DFT results

corundum-type V2O3 in R-3c, No. 167, +3% uniaxial strain along [11-20], other dimensions held by SevenNet-0 (machine-learned potential) -> strain energy 5.943 meV per atom, uniaxial stress (tension positive) 5.816 GPa
Al5GeV3SiO16 in P1 by HSE -> mean atomic volume 9 Å³ per atom
Mg4O3F2 in C2/m by HSE -> computed band-gap energy 6.3 eV
triclinic Rb3GePSe7 in P-1, No. 2, Sb incorporated on the Se sublattice, site 2i at 0.04 0.93 0.69 by HSE -> (0/+1) charge transition level above the VBM 0.98 eV, (0/+1) charge transition level below the CBM 1.52 eV, (-1/0) charge transition level above the VBM 1.50 eV, (-1/0) charge transition level below the CBM 1.00 eV
hexagonal AlVNb2B8 in P6/mmm, No. 191 by r²SCAN -> ħω_p (intraband, unscreened) 5.36 eV, smallest eigenvalue of the unscreened plasma frequency tensor 4.80 eV, energy of the lowest-lying plasmon 23.95 eV, percentage of solar radiation absorbed by an opaque slab 40 %, visible transmittance T_vis at a film thickness of 10 nm 23 %, hyperbolic spectral bandwidth Δ(ħω) 0.00 eV
tetragonal Pd4NbZr5 in P4/mmm, No. 123 by r²SCAN -> minimum Zr–Pd interatomic distance 2.82 Å, minimum Zr–Nb interatomic distance 2.93 Å
rhombohedral TaLaBa2O6 in R-3, No. 148 by r²SCAN -> La quadrupolar coupling constant CQ (absolute value) 34.2 MHz, highest nuclear quadrupole resonance frequency of lanthanum 7.34 MHz, principal component of the electric field gradient at the tantalum site 1.43 ×10²¹ V/m², Ta-site field-gradient asymmetry parameter 0.00, Ta quadrupolar coupling constant CQ (absolute value) 109 MHz, highest nuclear quadrupole resonance frequency of tantalum 23.4 MHz
tetragonal PdTi in P4/mmm, No. 123 by r²SCAN -> mean-field ordering temperature 299 K
orthorhombic Hg4SSe2Te in Pmm2, No. 25, on the lattice of Cd4SSe2Te by MACE-MPA-0 (machine-learned potential) -> minimum optical phonon frequency ω_min at the Γ point (imaginary modes negative) 15.05 cm^-1
orthorhombic VCdO3 in Pnma, No. 62 by r²SCAN+U -> E_f -2.1 eV per atom
rhombohedral PuTh3Ba4N8 in R-3m, No. 166 by r²SCAN -> size of the spin moment per plutonium atom with spin-orbit interaction included 3.55 μB, net spin magnetic moment including spin–orbit interaction 3.83 μB per formula unit
GaP1−xSbx (x = 0.5)/AlP (substrate: GaAs0.61P0.39(110)) by HSE06+SOC -> CBM of AlP relative to GaP0.5Sb0.5 -0.0692 eV, VBM of GaP0.5Sb0.5 relative to AlP 1.50 eV, computed bandgap of GaP0.5Sb0.5 0.710 eV, computed bandgap of AlP 2.14 eV
monoclinic MoSrSiO5 in C2/c, No. 15 by r²SCAN+U -> magnetization M 0.0 μB per atom
triclinic Na3LaO6 in P1, No. 1 by r²SCAN -> energy gain upon hole self-trapping 1.35 eV, hole polaron level above the VBM 2.80 eV, energy level above the VBM of a hole self-trapped on O 2.80 eV
trigonal CdMnSe2 in P-3m1, No. 164, 3 + 3 superlattice by MACE-MPA-0 (machine-learned potential) (remark: not the ground state) -> mean atomic volume 22 Å³ per atom
rhombohedral AuSr8N4 in R-3m, No. 166 by r²SCAN+rVV10 -> minimum Sr–N interatomic distance 2.59 Å, minimum Sr–Au interatomic distance 3.14 Å
cubic Rh3S4 in Fd-3m, No. 227 by r²SCAN -> reflectance at 450 nm 47 %, reflectance at 550 nm 47 %, reflectance at 633 nm 44 %, reflectance at 650 nm 44 %
As2Te3(001)/InGaZnO4(11-20) interface by r²SCAN+rVV10 -> ideal work of separation 0.44 J m⁻², shortest interatomic distance across the interface 1.84 Å, interfacial dipole -0.23 eV
hexagonal LaKO2 in P63/mmc, No. 194 by r²SCAN shifted to the HSE06 gap -> direct absorption edge (α = 1 μm⁻¹) 5.30 eV, computed absorption threshold measured from the band-gap energy 0.06 eV, direct absorption edge (α = 10 μm⁻¹) 5.70 eV, optical absorption coefficient for vertical transitions at a wavelength of 589 nm 0.00 per μm, theoretical maximum power conversion efficiency of a 0.5 μm thick solar cell from direct absorption 0.0 %
tetragonal Zn4CoMn in P4/mmm, No. 123, -2% uniaxial strain along [100] by PET-OMat-S (machine-learned potential) -> minimum optical phonon frequency ω_min at the Γ point (imaginary modes negative) 70.19 cm^-1
rhombohedral GdOF in R-3m, No. 166 by GGA-PBEsol -> largest local spin magnetic moment μ_spin 6.794 μB
monoclinic Au4V in C2/m, No. 12, -2.4% biaxial strain in the (001) plane by r²SCAN -> D(E) averaged from about 0.4 eV below to about 0.4 eV above EF 0.488 states/eV per atom, largest local spin magnetic moment μ_spin 2.415 μB, strain energy 9.825 meV per atom, average in-plane normal stress (+ tensile, − compressive) -2.875 GPa [measured: unstrained Au4V (I4/m): ordered moment = 1 μB (for V, pulsed-field magnetization)]
rubidium-intercalated graphite (RbC8) by r²SCAN -> reflectance at 450 nm 3 %, reflectance at 550 nm 42 %, reflectance at 633 nm 55 %, reflectance at 650 nm 56 %
m-ZrO2, Ti-C pair (Ti_Zr–C_O) by PBE0 (remark: some electrons of C_O–Ti_Zr(-3) may be the host's own) -> (-3/-2) charge transition level above the VBM 5.14 eV
tetragonal Pa2Rb3Se5Cl2 in I4/mmm, No. 139 by r²SCAN+rVV10 -> computed band-gap energy 0.0 eV
CoTaB glass (atomic ratio Co:Ta:B = 82:6:12) by r²SCAN (remark: a learned potential made the glass) -> harmonic phonon specific heat at 100 K 0.209 J/(g K), harmonic phonon specific heat at 150 K 0.284 J/(g K), harmonic phonon specific heat at 200 K 0.326 J/(g K), harmonic phonon specific heat at 250 K 0.351 J/(g K), harmonic phonon specific heat at 300 K 0.367 J/(g K), harmonic phonon specific heat at 400 K 0.385 J/(g K)
melanothallite (Cu2OCl2), at 300 K by r²SCAN -> cubic force at classical thermal amplitudes (% of harmonic) 20, four-phonon scattering as a percentage of all scattering of heat-carrying phonons 17, Wigner coherence term as a percentage of total κL 5
trigonal Hg2SrBaSb2 in P-3m1, No. 164, at 4 GPa by GGA-PBEsol -> computed band-gap energy 0.0 eV
MoRh2Co in I4/mmm, (100) surface, 5.6 Å film by r²SCAN -> D(E) averaged from about 0.2 eV below to about 0.2 eV above EF 1.101 states/eV per atom, spin polarization near the Fermi level -2.92 %, largest local spin magnetic moment μ_spin 2.124 μB
orthorhombic NbRbB2O6 in Pmn21, No. 31, mobile electrons by r²SCAN+SOC -> largest ratio of power factor to scattering time at 300 K with a thermopower of at least 100 μV/K in magnitude 8.7 ×10¹⁰ W/(m K² s)
Sc9MgIn2 in P4/mmm by r²SCAN -> magnetisation μ0M 0.22 T, spin polarization of the density of states at the Fermi level 60 %
PdCoO2(0001)/Ta2Si(101) interface by r²SCAN+rVV10 -> ideal work of separation 5.67 J m⁻², shortest interatomic distance across the interface 2.30 Å, ΔΦ (PdCoO2 relative to Ta2Si) 0.37 eV